Simulation summary

Crystal  Symmetry  System  Method  Remark  Result  experiment
Pmmn CuTe(001) on P63/mmc BN(0001)  -  -  r2SCAN+rVV10  -  minimum interfacial distance 3.59 Å; interfacial dipole 0.200 eV  -
CsHf2O12P3  R-3c  at 600 K  r2SCAN  -  κ_L 1.2 W/(m·K); monoisotopic lattice thermal conductivity 1.2 W/(m·K); κ_L at 100 nm grain size 1.1 W/(m·K); lattice contribution to the thermal diffusivity 0.51 mm²/s; ρc_v 2.44 MJ/(m³ K); heat-capacity-weighted mean anharmonic linewidth relative to frequency (%) 5.4  -
Zr5NiSb3  P63/mcm  (11-20) surface, ending in Zr over 2 Sb  r2SCAN  -  direction-averaged surface stress (tensile positive) 1.0 N/m  -
1T-hafnium(IV) selenide  P-3m1  interstitial H atom, in the growth that favours it most  r2SCAN+rVV10 with HSE06 band edges  -  formation energy ΔE_f with the Fermi level at the center of the bandgap 1.47 eV  -
wolframite-type FeVO4  P2/c  -  r2SCAN+U  -  pressure derivative of the band gap -3.9 meV/GPa; calculated hydrostatic deformation potential of the gap (dE_g/dlnV) 0.78 eV; logarithmic volume derivative of the magnetic moment 0.11; modulus of hydrostatic compression 201 GPa  bulk modulus = 174 GPa (high-pressure powder XRD)
Bi2CaTl  P4/mmm  -  r2SCAN+rVV10  -  shear modulus μ 16 GPa; Young modulus 42 GPa  -
Zr2N2Se  P63/mmc  -  r2SCAN  -  electronic part of the relative permittivity (ε_el) 9.33; ionic part of the relative permittivity 13.6; refr. index 3.06; birefringence 0.095; reflectivity below the band gap 0.257; electronic polarizability volume 13.4 Å³ per formula unit  -
V4Pt  C2/m  -  PBEsol  -  electronic density of states near the Fermi level (within about 0.2 eV) 1.070 states/eV per atom; G_VRH 78.39 GPa; Young's modulus E in the Hill approximation 211.0 GPa; ν (Hill average) 0.346; isotropic aggregate V_P 5.766 km/s; polycrystalline shear wave velocity 2.801 km/s  -
FeGe4P4  P1  -  r2SCAN  -  powder SHG coefficient 93.9 pm/V; largest nonlinear optical coefficient d with fundamental and second harmonic polarised in the same direction 178 pm/V; Miller coefficient 0.025 pm/V  -
BMgPd3  C2  -  r2SCAN  -  R(450 nm) 49 %; R(550 nm) 54 %; R(633 nm) 59 %; R(650 nm) 59 %  -
Ba3Cu2Mg2P4  P-3m1  conduction electrons  r2SCAN+SOC  The undoped crystal's own electrons and holes change the coefficient by 10 μV/K or more up to 10¹⁸ per cm³ at 300 K, up to 10¹⁹ at 600 K and up to 10²⁰ at 900 K, and the second set's often at heavier doping and lower temperature too. Those values, of which some even have their sign reversed, hang on the gap, and on giving electrons and holes the same relaxation time. r2SCAN usually makes a gap too narrow. HSE06 gives these bands a gap of 0.72 eV  thermopower S with 1e+18 carriers/cm³ at 300 K -446 uV/K; thermopower S with 1e+19 carriers/cm³ at 300 K -363 uV/K; thermopower S with 1e+20 carriers/cm³ at 300 K -170 uV/K; thermopower S with 1e+21 carriers/cm³ at 300 K -40 uV/K  -
BaMnSe3Sr  Pnma  -  r2SCAN+rVV10  -  root mean square displacement (RMSD) of Ba along the crystallographic a axis at 298 K 0.104 Å; r.m.s. amplitude of vibration of barium parallel to the b axis at 298 K 0.091 Å; Ba c-axis RMS displacement at 298 K 0.110 Å; root mean square displacement (RMSD) of Sr along the crystallographic a axis at 298 K 0.135 Å; r.m.s. amplitude of vibration of strontium parallel to the b axis at 298 K 0.105 Å; Sr c-axis RMS displacement at 298 K 0.101 Å  -